Calculated properties

- Ba2Sr3Al9 (R-3m): DFT (r2SCAN) enthalpy of formation -0.28 eV atom⁻¹
- ZnAg2SiS4 (Pmn21): DFT (r2SCAN) enthalpy of formation -0.62 eV atom⁻¹
- Hf2ZrIr9 (P4/mmm): DFT (r2SCAN) enthalpy of formation -0.83 eV atom⁻¹
- Ba2CuZrS5 (Cmc21): r2SCAN+rVV10 enthalpy of formation -1.76 eV atom⁻¹
- SrSn3Se4 (Pm): r2SCAN+rVV10 enthalpy of formation -0.93 eV atom⁻¹
- SrRh2Ga2 (Fddd): vdW-DF-cx (remark: doubtful: it includes the strain energy of another functional's geometry) enthalpy of formation -0.66 eV atom⁻¹
- BaYCuTe3 (Cmcm): r2SCAN+rVV10 enthalpy of formation -1.48 eV atom⁻¹
- CsAg2Sc3Te6 (C2/m): r2SCAN+rVV10 enthalpy of formation -1.14 eV atom⁻¹
- Pd5SnGe (P4/mmm): hybrid DFT (HSE06) (remark: doubtful: it includes the strain energy of another functional's geometry) enthalpy of formation -0.71 eV atom⁻¹
- Rh(CO2)(CO3) (P-1): r2SCAN+rVV10 enthalpy of formation -1.17 eV atom⁻¹
- CeBeGeH (P4/nmm): DFT (r2SCAN) enthalpy of formation -0.61 eV atom⁻¹
- Ti3N (R-3c): DFT (r2SCAN) enthalpy of formation -1.07 eV atom⁻¹
- C6H12Bi2O8 (P-1): DFT (r2SCAN) (remark: doubtful: it includes the strain energy of another functional's geometry) enthalpy of formation -0.55 eV atom⁻¹
- diamond-cubic Ge (Fd-3m): DFT (r2SCAN) enthalpy of formation 0.00 eV atom⁻¹
- K3CeBr7 (Cm): r2SCAN+rVV10 enthalpy of formation -1.86 eV atom⁻¹
- Zr2PTe (R3m): DFT (r2SCAN) enthalpy of formation -1.30 eV atom⁻¹
- Na3GdBr3Cl3 (R3): r2SCAN+rVV10 enthalpy of formation -2.13 eV atom⁻¹
- V12PtSn3 (Pmmm): DFT (r2SCAN) enthalpy of formation -0.20 eV atom⁻¹
- RhClF8 (P-1): r2SCAN+rVV10 enthalpy of formation -1.25 eV atom⁻¹
- CdZn2Bi2 (P-3m1): hybrid DFT (HSE06) (remark: doubtful: it includes the strain energy of another functional's geometry) enthalpy of formation 0.07 eV atom⁻¹
- Ba2MnTeSe2 (Pnma): r2SCAN+rVV10 enthalpy of formation -1.84 eV atom⁻¹
- Au3PSe4 (Pmn21): AM05 enthalpy of formation 0.15 eV atom⁻¹
- MoSi2-type Hf2Cu (I4/mmm): r2SCAN, corrected for spin-orbit coupling enthalpy of formation -0.16 eV atom⁻¹
- NaGeSb (R3m): PET-OMat-S (machine-learned potential) enthalpy of formation -0.20 eV atom⁻¹
- V3MoGa2C2 (P3m1): DFT (r2SCAN) enthalpy of formation -0.47 eV atom⁻¹
- Fr2Mn3Cl8 (C2/m): r2SCAN+U+rVV10 enthalpy of formation -1.81 eV atom⁻¹
- alpha-Bi2SeO5 (Aem2): HSE06+D3(BJ) enthalpy of formation -1.12 eV atom⁻¹; vs experiment: formation enthalpy -902.5 kJ/mol (polycrystal, 298.15 K, solution calorimetry)
- zinc-blende CdS (F-43m): BEEF-vdW enthalpy of formation -0.67 eV atom⁻¹; vs experiment: formation enthalpy -148 kJ/mol (at 298 K, by oxide melt solution calorimetry)
- Sr2Ir2GeSi (P4mm): DFT (LDA) (remark: doubtful: it relaxed to a cell whose proportions differ from the given one's by over 8%) enthalpy of formation -0.69 eV atom⁻¹
- HgCdTeSe (P4/mmm): DFT-PBEsol enthalpy of formation -0.22 eV atom⁻¹
- SnMoN (Pnma): r2SCAN+rVV10 enthalpy of formation 0.07 eV atom⁻¹
- Li6Zr2O7 (C2/c): DFT (r2SCAN) enthalpy of formation -2.78 eV atom⁻¹